When ordered Cd0.5Hg0.5S in P3m1, no. 156 (under an applied pressure of 2 GPa) is calculated with DFT (r2SCAN), the calculated band gap is 0.7 eV.

We ran DFT (r2SCAN) on Mg2Zr3S6 in C2/m, no. 12 and found that its magnetic moment per atom is 0.1 Bohr magnetons per atom.

We ran VASP (PBE+U) on Ba–O in 10 nm of Ga17In19N36 and found that its energy level above the valence-band maximum (VBM) is 0.6001 eV, its nonradiative electron capture barrier is 0.180 eV and its log₁₀ of the SRH-limited carrier lifetime is -8.61 s.

We ran r2SCAN+rVV10 on ordered PtGa0.5Al1.5 in Immm, no. 71 and found that its calculated band gap is 0.0 eV.

When GaCuS2 in P3m1, no. 156 (keeping the ScCuS2 lattice) is calculated with DFT (PBEsol), the mean NN distance is 2.289 angstrom and the mean distance between the gallium site and the 6 closest atoms is 2.540 angstrom.

We ran DFT (PBEsol) on AlBN2 in P-4m2 (+3% shear strain between [001] and [100]) and found that its electron band mass is 0.41 m₀.

We ran r2SCAN+rVV10 on Cs2Te2S in Cc, no. 9 and found that its dn_avg/dP is 168.01 10⁻³ per GPa, its stress-optical constant C_max is 272.19 per TPa, its max. AOFM for longitudinal acoustic waves is 3300 10⁻¹⁵ s³/kg and its largest Brillouin scattering figure of merit n⁷p²/ρv is 15888.6 10⁻⁹ m² s/kg.

We ran DFT (r2SCAN) on Sc2BC2 in I4/mmm and found that its a-axis lattice constant is 3.333 angstrom, its length of lattice vector c is 10.66 angstrom, its density ρ is 3.498 g/cm³ and its mean NN distance is 1.777 angstrom. Experimentally, it has a = 3.326, c = 10.674 Å (diffraction).

We ran r2SCAN+rVV10 on Cs2TlSrBr5 in P21/m, no. 11 and found that its density ρ is 4.61 g/cm³, its formation energy with respect to competing phases is 56 meV per atom and its crystal binding energy relative to isolated atoms is 3.37 eV per atom.

When Mn2O(SO4) in I41/amd, no. 141 is calculated with r2SCAN+U, the density ρ is 3.73 g/cm³ and the formation energy with respect to competing phases is 57 meV per atom.

When 2H-LiTaSe2 is calculated with DFT (r2SCAN), the shear modulus is 50 GPa and the modulus of elasticity in tension is 122 GPa.

When Li4OsO5 in I4/m, no. 87 is calculated with DFT (r2SCAN), the magnetic moment per atom is 0.0 Bohr magnetons per atom.